LiPrO<sub>2</sub> [P2<sub>1</sub>/c, no. 14] was studied in r²SCAN, where its heat capacity at 50 K and constant volume equals 10.8 J/(mol K), its heat capacity at 100 K and constant volume equals 32.0 J/(mol K), its heat capacity at 200 K and constant volume equals 64.8 J/(mol K), its heat capacity at 298 K and constant volume equals 80.4 J/(mol K), its heat capacity at 600 K and constant volume equals 94.0 J/(mol K) and its heat capacity at 1000 K and constant volume equals 97.6 J/(mol K).

Within PBEsol+DMFT, CaNiAgSi<sub>2</sub> [F222, no. 22] is found to have a Sommerfeld coefficient γ of 7.085 mJ/(mol K²).

RbAuI3 [C2/m] was studied in r2SCAN+rVV10, where its lattice vibrational entropy at 50 K equals 84.0 J/(mol K), its lattice vibrational entropy at 100 K equals 154.5 J/(mol K), its lattice vibrational entropy at 200 K equals 236.0 J/(mol K), its lattice vibrational entropy at 298 K equals 284.5 J/(mol K), its lattice vibrational entropy at 600 K equals 371.0 J/(mol K) and its lattice vibrational entropy at 1000 K equals 434.5 J/(mol K).

Hf<sub>3</sub>Ti<sub>2</sub>In [Cmmm, no. 65] (under 6 GPa) was studied in PBEsol+DMFT, where its Sommerfeld coefficient γ equals 19.746 mJ/(mol K²).

When Pt3Sn (Pm-3m) is measured, the formation enthalpy is -200 kJ/mol (at 298 K, by direct calorimetry). Within r²SCAN, L12 Pt3Sn [Pm-3m] is found to have an E_above_hull of 0.0 meV per atom, an atomization energy per atom of 5.47 eV per atom, an electronic DOS g(E<sub>F</sub>) of 0.30 per eV per atom, a γ<sub>band</sub> of 2.84 mJ/(mol K²), a density ρ of 17.92 g/cc and a ΔE<sub>f</sub> with SOC of -0.351 eV per atom.

Within PBEsol+DMFT, the (11-20) surface of Nb2CuCS2 [P3m1] (5.0 Å film) is found to have a Sommerfeld coefficient γ of 4.050 mJ/(mol K²).

Ag<sub>3</sub>Mg<sub>2</sub>PtO<sub>6</sub> [C2/m, no. 12] was studied in r²SCAN, where its lattice vibrational entropy at 50 K equals 25 J/(mol K), its lattice vibrational entropy at 100 K equals 76 J/(mol K), its lattice vibrational entropy at 200 K equals 174 J/(mol K), its lattice vibrational entropy at 298 K equals 258 J/(mol K), its lattice vibrational entropy at 600 K equals 439 J/(mol K) and its lattice vibrational entropy at 1000 K equals 586 J/(mol K).

Sc<sub>4</sub>PtAl [F-43m, no. 216] was studied in r²SCAN, where its E_above_hull equals 10 meV per atom, its atomization energy per atom equals 4.93 eV per atom, its electronic DOS g(E<sub>F</sub>) equals 0.79 per eV per atom, its γ<sub>band</sub> equals 11.22 mJ/(mol K²), its density ρ equals 5.22 g/cc and its ΔE<sub>f</sub> with SOC equals -0.702 eV per atom.